Experimental results

- Ag5Pb2O6 (P31m, Z = 1, diffraction): cell volume V (measured) 196.4 Å³, or 15.10 Å³ per atom
- CdCr2O4 (cubic spinel, Fd-3m, Z = 8, powder, 300 K, X-ray diffraction): cell volume V (measured) 635.2 Å³, or 11.34 Å³ per atom
- PrV2Al20 (CeCr2Al20 type, Fd-3m, Z = 8, 298 K, X-ray diffraction): cell volume V (measured) 3106 Å³, or 16.88 Å³ per atom
- Ir3Sn7 (cubic, Im-3m, 40 atoms per cell, X-ray diffraction): cell volume V (measured) 820 Å³, or 20.50 Å³ per atom
- CsClO4 (HO5 type (cubic), F-43m, Z = 4, 513 K): cell volume V (measured) 506.3 Å³, or 21.09 Å³ per atom
- LiBH3C2NF4 (P21/c, 48 atoms per cell, 110 K, diffraction): cell volume V (measured) 569.6 Å³, or 11.87 Å³ per atom
- CuBiPdSe3 (P212121, Z = 4, diffraction): cell volume V (measured) 543.9 Å³, or 22.66 Å³ per atom
- Pr3GePO9 (P21/c, 56 atoms per cell, diffraction): cell volume V (measured) 770.7 Å³, or 13.76 Å³ per atom
- Rb3As (P63/mmc, 8 atoms per cell, powder, X-ray diffraction): cell volume V (measured) 340.1 Å³, or 42.52 Å³ per atom
- Cd3Se3O10 (P21, Z = 2, 293 K, diffraction): cell volume V (measured) 455.5 Å³, or 14.24 Å³ per atom
- TiTe (NiAs type, P63/mmc, Z = 2, 298 K): cell volume V (measured) 81.35 Å³, or 20.34 Å³ per atom
- Na24Si136 (clathrate-II, Fd-3m, Z = 1, 300 K, synchrotron powder XRD): cell volume V (measured) 3184 Å³, or 19.90 Å³ per atom
- Zn(H2O)6TiF6 (J6_1 type, R-3, hexagonal axes, Z = 3): cell volume V (measured) 785.2 Å³, or 10.07 Å³ per atom
- MnSi (P213, Z = 4, diffraction): cell volume V (measured) 94.56 Å³, or 11.82 Å³ per atom
- ZrCo2 (Fd-3m, 24 atoms per cell, diffraction): cell volume V (measured) 333.2 Å³, or 13.89 Å³ per atom
- FePb2(CN)6 (P-3, Z = 1, Rietveld refinement of X-ray and neutron powder diffraction): cell volume V (measured) 240.4 Å³, or 16.03 Å³ per atom
- FePO4 (P21/c, 24 atoms per cell, 295 K, diffraction): cell volume V (measured) 328.5 Å³, or 13.69 Å³ per atom
- Co3Sn2S2 (R-3m, hexagonal axes, Z = 3, powder XRD): cell volume V (measured) 328.5 Å³, or 15.64 Å³ per atom
- NdMg2 (Fd-3m, 24 atoms per cell, diffraction): cell volume V (measured) 649.9 Å³, or 27.08 Å³ per atom
- MnCr2O4 (spinel, Fd-3m, Z = 8): cell volume V (measured) 599.5 Å³, or 10.71 Å³ per atom
- FeAs2 (Pnnm, 6 atoms per cell, powder XRD): cell volume V (measured) 91.23 Å³, or 15.21 Å³ per atom
- Cs3Rh2Cl9 (P63/mmc, Z = 2, 295 K, synchrotron powder X-ray diffraction): cell volume V (measured) 791.8 Å³, or 28.28 Å³ per atom
- Ba3SmRu2O9 (P63/mmc, Z = 2, diffraction): cell volume V (measured) 445.6 Å³, or 14.85 Å³ per atom
- BaNi9P5 (P63/mmc, 30 atoms per cell): cell volume V (measured) 401.5 Å³, or 13.38 Å³ per atom
- TeRh (P63/mmc, Z = 2, diffraction): cell volume V (measured) 78.04 Å³, or 19.51 Å³ per atom
- Co (hcp, P63/mmc, 2 atoms per cell, 298 K, average of several determinations): cell volume V (measured) 22.15 Å³, or 11.08 Å³ per atom
- Rb6InP3S14 (C2/c, Z = 4, 293 K, diffraction): cell volume V (measured) 2691 Å³, or 28.03 Å³ per atom
- ErMn2Ge2 (I4/mmm, 10 atoms per cell, polycrystal, 300 K, powder X-ray diffraction): cell volume V (measured) 170.3 Å³, or 17.03 Å³ per atom
- KTh2P3O12 (C2/c, 72 atoms per cell, diffraction): cell volume V (measured) 960.7 Å³, or 13.34 Å³ per atom
- Mg2Si (Fm-3m, 12 atoms per cell, 300 K): cell volume V (measured) 254.6 Å³, or 21.22 Å³ per atom
- PaH8N2F7 (P21/c, Z = 4, 100 K, diffraction): cell volume V (measured) 663.8 Å³, or 9.22 Å³ per atom
- Nb3In (A15, Pm-3n, Z = 2): cell volume V (measured) 149.1 Å³, or 18.64 Å³ per atom